Calculated properties

At the DFT (r2SCAN) level, Ba2AgZn4Ga3 in P-4m2 shows a formation energy of -0.3 eV atom⁻¹.
According to hybrid DFT (HSE06), TlUF6 in R-3 has a calculated band gap of 4.4 eV.
At the DFT (r2SCAN) level, ScFe22B6 in Fm-3m shows a formation energy of -0.1 eV atom⁻¹.
According to r²SCAN+rVV10, Ba4BiP in P4/mmm has a CIE L* of 59, a CIELAB a* of 1, a yellowness (b*) of -9 and a CIELAB chroma of 9.
According to r²SCAN with HSE06 band edges, hydrogen at an interstitial site (H_i) in 6H-rubidium magnesium trifluoride has a zero-phonon line (ZPL) for hole capture at q = -1 of 6.35 eV, a reorganization energy for hole capture by the q = -1 defect of 2.72 eV, a mean phonon energy of the q → q + 1 hole-capture transition with q = -1 of 40 meV, a HR factor S, lower limit (h⁺ capture, charge state -1) of 68.6, a classical activation barrier to radiationless hole capture at a centre of charge -1 of 1.22 eV and a PL peak position for radiative hole capture by the -1 charge state of 3.64 eV.
According to PET-OMat-S (machine-learned potential), Fe5CoPt6 in Immm has a Voigt–Reuss–Hill shear modulus of 86.63 GPa, an E_Hill of 225.6 GPa, a Poisson's ratio (Voigt–Reuss–Hill average) of 0.302, a longitudinal acoustic velocity (polycrystalline average) of 4.510 km s⁻¹, a S-wave velocity of the polycrystalline material of 2.402 km s⁻¹ and a θD^el of 332.3 K.
At the r²SCAN+rVV10 level, Ba2Sr5Bi3P2 in I4/mmm shows an unscreened Drude plasma frequency ħω_p of 1.58 eV, a smallest principal Drude plasma energy ħω_p of 0.97 eV, a lowest volume plasmon energy Ep of 10.37 eV, an opaque-surface solar absorptance α_sol of 71 %, a daylight transmittance of a 10 nm film of 46 % and a hyperbolic bandwidth of 0.00 eV.
According to r²SCAN with spin–orbit coupling, SrAg2SiSe4 in I222 (remark: The undoped crystal's own electrons and holes change the coefficient by 10 μV/K or more up to 10¹⁸ per cm³ at 900 K, and the second set's often at heavier doping and lower temperature too. Those values hang on the gap, and on giving electrons and holes the same relaxation time. r2SCAN usually makes a gap too narrow. HSE06 gives these bands a gap of 0.97 eV) has an a-axis Seebeck coefficient αa (undoped, T = 300 K) of -256 uV/K, an a-axis Seebeck coefficient αa (undoped, T = 600 K) of -143 uV/K, an a-axis Seebeck coefficient αa (undoped, T = 900 K) of -101 uV/K, a b-axis Seebeck coefficient αb (undoped, T = 300 K) of -103 uV/K, a b-axis Seebeck coefficient αb (undoped, T = 600 K) of -37 uV/K and a b-axis Seebeck coefficient αb (undoped, T = 900 K) of -8 uV/K.
At the DFT (r2SCAN) level, La2YNi2B2N3 in I4/mmm shows a modulus of elasticity in shear of 70.6 GPa, a modulus of elasticity of 184 GPa, a Poisson coefficient of 0.31, a density ρ of 6.80 g/cm3, a bulk modulus of 158 GPa and a universal elastic anisotropy index of 0.98.
At the r²SCAN+rVV10 level, SnSb3Te6 in Cm (remark: metallic, and in good metals electrons carry most of the heat) shows a ratio of bulk modulus to shear modulus of 2.13, a longitudinal acoustic velocity of 2.86 km s⁻¹, a transverse wave speed cT of 1.54 km s⁻¹, an average sound velocity of 1.71 km s⁻¹, a Debye temperature θD of 160 K and a glass limit of κ_lat of 0.32 W/m·K.
According to DFT (r2SCAN), Cs3H2F in Immm (remark: without LO-TO splitting) has a highest-frequency Γ mode without LO–TO splitting of 612 cm-1.
Experimentally, LiCrGe2O6 (P21/c) has a Curie-Weiss temperature of -6.5 K. At the r²SCAN+U level, LiCrGe2O6 in C2/c shows a TC of 11 K, a mean-field estimate of the ordering temperature of 22 K, a Weiss constant θ of 22 K, a magnon bandwidth of 7.1 meV, a spin-wave exchange stiffness D of 7.8 meV Å² and an exchange stiffness of 0.08 pJ/m.
According to DFT-PBEsol, a (111) thin film of tantalum dihydride (TaH2) (approximately 10 Å thick) has a unit-cell parameter a of 3.176 Å and a height difference Δz between the highest and lowest atoms of 9.348 Å.
At the PBEsol+DMFT level, TiNi4S4 in I-42m shows a long-time d-shell moment in the paramagnet (maximum over sites) of 0.296 Bohr magnetons, a largest instantaneous d-electron local moment of 1.558 Bohr magnetons and a quasiparticle mass enhancement factor m*/mb of 1.900.
At the DFT (r2SCAN) level, NaLi2Sc3S6 in C2/m shows an average Bader volume of Na of 8.3 Å3, an average Bader volume of Li of 3.9 Å3, an average Bader volume of Sc of 10.0 Å3 and an average Bader volume of S of 29.8 Å3.
According to HISS+SOC, YMoN3 in C2/c has a calculated band gap of 3.4 eV.
According to DFT (r2SCAN), Ti4PAsBiSb in P2/m (+3% biaxial strain in the (001) plane) has a lowest q = 0 optical phonon frequency ν_opt (minus sign if imaginary) of 60.01 cm-1.
According to DFT (r2SCAN), Ta3Nb2In in C2/m has a (ρλ)_max (worst transport axis) of 21.5 ×10⁻¹⁶ Ω m².
According to r²SCAN+DMFT at 600 K with a fixed double counting, paramagnetic, Y5ThCo3C6 in Imm2 (double counting: fixed, bands: r2scan, kelvin: 600) has a band gap of the paramagnetic state from DMFT of 0.0 eV, a largest long-lived local moment of the paramagnet along a single axis from dynamical mean-field theory of 1.12 Bohr magnetons and a maximum DMFT instantaneous local moment √⟨m_z²⟩ of 1.69 Bohr magnetons.
According to DFT (r2SCAN), tin-119 Mössbauer spectra of YCuSnSe3 in Cmcm has a Sn isomer shift relative to CaSnO3 or SnO2 of 3.96 mm/s, a ΔEQ(Sn) of 0.33 mm/s, a main component Vzz of the EFG tensor at Sn of -3.92 ×10²¹ V/m² and a ηQ(Sn) of 0.24.
At the DFT (r2SCAN) level, PbAc2S4 in I-42d shows a r2SCAN band gap without spin-orbit coupling of 2.60 eV.
According to r²SCAN+rVV10, Fr2NiVS4 in Fddd has a ΔE_hull of 0.0 meV per atom, a density ρ of 4.84 g/cm3 and a formation energy with SOC of -1.200 eV atom⁻¹.
At the DFT (r2SCAN) level, brownmillerite Sr2In2O5 (+2% uniaxial deformation along [001], cell otherwise fixed) shows a static k value of 14.
At the DFT (r2SCAN) level, ZrV2B2 in I4/mmm shows a magnitude of e²qQ/h at the V site of 2.73 MHz, a highest nuclear quadrupole resonance frequency of vanadium of 0.586 MHz, a main component Vzz of the EFG tensor at B of -0.53 ×10²¹ V/m², a ηQ(B) of 0.00, a magnitude of e²qQ/h at the B site of 0.518 MHz and a highest nuclear quadrupole resonance frequency of boron of 0.259 MHz.